Calculated properties

mBEEF gives hafnium ditelluride (P63mc) (+0.8% equibiaxial strain in (0001)) a calculated band gap of 0.0 eV.
HSE06 hybrid DFT gives NaHgReO4 (Cmcm) a calculated band gap of 3.4 eV.
r2SCAN+U+rVV10 gives CuCoBrCl3 (P1) a calculated band gap of 0.8 eV.
r2SCAN meta-GGA gives ZnAlAsS (R3m) a calculated band gap of 1.8 eV.
r2SCAN meta-GGA predicts that TaMoCr2C2 (Pm) has a calculated band gap of 0.0 eV.
TPSSh gives InAl5As6 (P3m1) a calculated band gap of 1.7 eV.
HSE06 hybrid DFT predicts that Ba2IrO4 (I4/mmm) (+1.6% equibiaxial strain in (100)) has a calculated band gap of 0.0 eV. Experimentally, Ba2IrO4 (I4/mmm) has a band gap of 0.11 eV (film, 295 K, optical absorption edge).
HSE06 hybrid DFT predicts that Hf2GeO6 (I41/a) has a calculated band gap of 6.2 eV.
r2SCAN+U gives Na3Co2SbO6 (C2/m) a calculated band gap of 2.2 eV.
HSE06 hybrid DFT predicts that IrSiS (P21/c) has a calculated band gap of 0.6 eV.
r2SCAN+rVV10 predicts that C4H6NiS6 (P21/c) has a calculated band gap of 0.9 eV.
HSE06 hybrid DFT gives Ca2BiVO6 (Cmc21) a calculated band gap of 4.2 eV.